Task: estimate the r2SCAN result for Al6La (#125).
Answer: C_abs/V of a small sphere in water (400–700 nm) 7.8 μm²/μm³ and C_abs/V of a small sphere in water (700–1350 nm) 3.1 μm²/μm³

Task: estimate the PBEsol result for CsCl-type ZnLu.
Answer: theoretical density 9.849 g/cm3, mean nearest-neighbour (NN) spacing 2.975 Å, cell length a 3.435 Å and avg. NN distance at the Lu site (8 neighbors) 2.975 Å
Experimentally, it has a = 3.491 Å (diffraction).

Q: What does HSE06 give for AgTmCaTe3 (#11) (remark: 4f levels left out)?
A: The computed band gap is 1.18 eV.

Task: estimate the HSE06 result for TiZrThO6 (#8) (+1.6% uniaxial strain parallel to [100]).
Answer: computed band gap 4.99 eV

Task: estimate the PBEsol result for NbCuO3 (#12) (+2.4% (001) biaxial strain, out-of-plane dimension fixed) (remark: without LO-TO splitting).
Answer: highest Γ-point phonon frequency 879 cm^-1

Q: What does r2SCAN+rVV10 give for C5H18Cl3N5O3RuS (#4)?
A: The average net Bader charge per Ru atom is 1.16 e, the average net Bader charge per C atom is 0.23 e, the average net Bader charge per O atom is -1.28 e, the average net Bader charge per N atom is -1.17 e, the average net Bader charge per H atom is 0.38 e and the average net Bader charge per S atom is 2.20 e.

Q: What does r2SCAN+U give for Cr4Bi3LaO12 (#6)?
A: The computed lowest direct bandgap is 2.86 eV and the computed band-gap energy (incl. SOC) is 2.19 eV.

Q: What does r2SCAN with spin–orbit coupling give for free carriers (electrons) in HoRbSe2 (#166)?
A: The thermoelectric power at 900 K and a carrier density of 1e+18 cm⁻³ is -675 μV K⁻¹, the thermoelectric power at 900 K and a carrier density of 1e+19 cm⁻³ is -477 μV K⁻¹, the thermoelectric power at 900 K and a carrier density of 1e+20 cm⁻³ is -282 μV K⁻¹ and the thermoelectric power at 900 K and a carrier density of 1e+21 cm⁻³ is -114 μV K⁻¹.

Q: What does HSE06 give for TlCs3Br4 (#13)?
A: The computed band gap is 4.75 eV.

Task: estimate the HSE06 result for Cd2Mg2Te3Se (#5).
Answer: computed band gap 2.32 eV

Task: estimate the r2SCAN result for Al2Pd4Mg3 (#164).
Answer: reflectance at 450 nm 31 %, reflectance at 550 nm 57 %, reflectance at 633 nm 73 % and reflectance at 650 nm 75 %

Task: estimate the r2SCAN result for RhNi2B (#63).
Answer: unscreened free-carrier plasma energy ħω_p 3.70 eV, minimum principal-axis bare plasma energy ħω_p,min 3.57 eV, lowest plasmon frequency 22.96 eV, plasmonic quality factor −ε_1/ε_2 at 633 nm 0.57, solar absorptance of an opaque sample 32 % and fraction of daylight transmitted by a 10-nm-thick film 23 %

Q: What does r2SCAN+rVV10 give for Cs2PtSe12 (P213)?
A: The theoretical density is 4.70 g/cm3, the energy above the lowest-energy combination of other phases is 68 meV atom⁻¹ and the cohesive energy (E_coh) is 3.05 eV/atom.

Task: estimate the r2SCAN result for AlNb14Ti (#123).
Answer: total magnetic moment per atom 0.00 μB per atom

Q: What does r2SCAN give for Cr3N (#182)?
A: The density of states within about 0.2 eV of the Fermi energy is 0.890 states/eV per atom.

Q: What does r2SCAN give for Ti2W3Ta2 (#166) (at the lattice parameters of Ta2W3Mo2)?
A: The ρ_ab (phonon-limited, 300 K) is 33.94 μΩ-cm, the phonon resistivity ρ_ph parallel to c at room temperature is 34.13 μΩ-cm, the electron-phonon interaction constant lambda is 0.998 and the mean free path l_e of conduction electrons at room temperature is 2.492 nm.

Task: estimate the r2SCAN result for PtV12Ge3 (#47).
Answer: theoretical density 7.95 g/cm3, energy above the lowest-energy combination of other phases 1 meV atom⁻¹, cohesive energy (E_coh) 5.00 eV/atom and Fermi-level density of states 1.03 per eV per atom

Q: What does HSE06 give for the Sr_i defect in Be2SrN2 (#140)?
A: The E(+2/+1) - E_VBM is 2.49 eV, the E_CBM - E(+2/+1) is 0.58 eV, the E(+1/0) - E_VBM is 2.89 eV and the E_CBM - E(+1/0) is 0.17 eV.

Task: estimate the r2SCAN result for a neutral Sb-on-Se antisite (next to 3 Cu) in CuSnSbSe3 (P21/m) (24-atom cell, from the pure elements).
Answer: ΔE_f 1.33 eV

Task: estimate the r2SCAN result for Au2SrBaP2 (#164).
Answer: electronic density of states N(E_F) with SO coupling 0.07 per eV per atom

Q: What does PBEsol give for Ca-site vanadium in Al2CaO4 (#11) (1 of 4 replaced)?
A: The net magnetic moment of the simulation cell (spin only) is 3 μB and the maximum local spin moment is 2.354 μB.

Q: What does r2SCAN+rVV10 with HSE06 band edges give for the TiO2 (101) (rutile type)/Sn (100) interface?
A: The E_c − E_F at the interface is 0.35 eV.

Task: estimate the r2SCAN+U result for Cu2(AsO4)Cl (P21/m).
Answer: largest sphere-integrated spin magnetic moment 0.72 μB and relative energy of the lowest-lying non-altermagnetic spin structure (lowest altermagnet taken as zero) -9.2 meV per magnetic atom

Q: What does r2SCAN give for Al3OsCa2 (#194)?
A: The volume per atom is 19.8 Å^3/atom.

Task: estimate the r2SCAN+rVV10 shifted to the HSE06 gap result for PaCsS3 (#221).
Answer: direct absorption coefficient at 589 nm 2.4 per μm and limiting efficiency of a 0.5-micrometre-thick solar cell based on the direct absorption spectrum 20.8 %

Task: estimate the r2SCAN result for CNAS (NbAl3Ca3Si2O14).
Answer: 2p orbital population per O atom (occupied states) 5.2 and centroid of the occupied O 2p PDOS (E_VBM = 0) -2.16 eV

Q: What does r2SCAN give for Nb2V4W5 (P-1)?
A: The EFG tensor eigenvalue V_zz for Nb is -5.42 ×10²¹ V/m², the EFG asymmetry parameter η at the Nb site is 0.39, the magnitude of e²qQ/h at the Nb site is 42.0 MHz and the highest Nb NQR frequency is 6.90 MHz.

Task: estimate the r2SCAN result for Cu2MgGe (#62).
Answer: volume per atom 15.1 Å^3/atom

Task: estimate the PBEsol result for the P_S defect (site 3 of 4) in Zn3Cd4S4Se3 (#160) (1 of 12 replaced) (remark: doubtful: it relaxed to a cell whose proportions differ from the given one's by over 8%).
Answer: ΔE_sub 2.35 eV

Task: estimate the r2SCAN+rVV10 result for the paratellurite-structured TeO2 (100)/Pt (001) interface.
Answer: interlayer distance at the interface 1.95 Å

Q: What does r2SCAN give for Ti3AgS6 (#148)?
A: The reflectance dip wavelength is 410 nm and the dip reflectance is 24 %.

Q: What does r2SCAN with HSE06's shift give for a-Ge29Sb27Se16S28 (at.%) (remark: a learned potential made the glass)?
A: The refractive index n at λ = 1550 nm is 3.870.